Formula, Space group, Case, Method, Remark, Cell volume per atom [Å^3/atom], measured
AlFe₂Sn, "P3̄m1, no. 164", -, r2SCAN, -, 16.2, -
Al₂As₆GaIn₃, "Cm, no. 8", -, PET-OMAD-S (machine-learned potential), -, 25.4, -
(La₀.₂₅Gd₀.₇₅)₂O₃, "Ia3̄, no. 206", randomly substituted solid solution, r2SCAN, -, 16.4, -
Cu₃In₂Zr₂, "R3̄m, no. 166", -, r2SCAN, -, 18.5, -
C₂Pd₃, "P3̄1m, no. 162", -, r2SCAN, -, 13.3, -
AlZn₃Zr₁₂, "P4/mmm, no. 123", -, r2SCAN, -, 20.6, -
MgNb2MoB4, P3m1, -, r2SCAN, -, 11.7, -
BiPSc₂, "P6₃/mmc, no. 194", -, PBEsol, -, 21.7, -
AgBa₂Cu₃, "Cm, no. 8", -, HSEsol, -, 25.7, -
FeO₄Pt, "Cmmm, no. 65", -, r2SCAN+U, -, 10.7, -
copper indium ditelluride, "Pmn2₁, no. 31", +1.5% (001) biaxial strain, r2SCAN, -, 30.8, unstrained CuInTe2 (I-42d): volume 29.33 Å³/atom (diffraction)
Ca₂InSn₂, "P4/mbm, no. 127", -, r2SCAN, -, 28.7, -
CuNi₃Pt₄, "Pmma, no. 51", -, r2SCAN, -, 13.2, -
Ag₂O₄SiZn, "Pc, no. 7", +0.8% (001) biaxial strain, PET-MAD-S 1.6 (machine-learned potential), -, 13.1, unstrained Ag2O4SiZn (Pc): volume 12.98 Å³/atom (diffraction)
platinum manganese, "Pmma, no. 51", -, HSEsol, not the ground state; doubtful, 14.9, MnPt (P4/mmm): volume 14.66 Å³/atom (diffraction)
CdDy₃Hg₄, "P4/mmm, no. 123", -, r2SCAN+rVV10, -, 23.7, -